DFT results

formula  symmetry  case  method  remark  result  experiment
CaCuSb  No. 194  point defect H_i  hybrid DFT (HSE06)  -  acceptor level (0/1-) above Ev 0.00 eV; acceptor level (0/1-) below Ec 0.29 eV  -
CuY3Zn2  No. 65  -  DFT (r2SCAN)  -  DOS at EF 0.79 per eV per atom  -
LaCrO3  Pm-3m  -  r²SCAN+U  -  heat of formation -3.16 eV atom⁻¹  LaCrO3 (Pnma): formation enthalpy -1536 kJ/mol (298.15 K, from solid-state cell emf measured at 875-1175 K)
Ca3S2Se  No. 164  -  DFT (r2SCAN)  -  second-order elastic constant C11 110 GPa; second-order elastic constant C12 29.1 GPa; second-order elastic constant C13 35.5 GPa; second-order elastic constant C33 103 GPa; second-order elastic constant C44 46.9 GPa; second-order elastic constant C14 8.9 GPa  -
Mn8Sn2B3  Pmmn  -  DFT (r2SCAN)  -  heat of formation -0.17 eV atom⁻¹  -
Cu2FeGeS4  I-42m  -  r²SCAN and PBEsol+U  -  second-order elastic constant C11 110 GPa; second-order elastic constant C12 74.9 GPa; second-order elastic constant C13 66.2 GPa; second-order elastic constant C33 110 GPa; second-order elastic constant C44 46.5 GPa; second-order elastic constant C66 52.9 GPa  -
IrMnY  No. 74  -  DFT (r2SCAN)  -  shear modulus 57.2 GPa; elastic modulus 149 GPa; Poisson coefficient 0.31; ρ 10.4 g/cm^3; bulk modulus B 127 GPa; elastic anisotropy index Aᵁ 0.60  -
cubic CTi  -  -  DFT-PBEsol  without LO-TO splitting  top zone-centre optical mode 542 cm⁻¹  -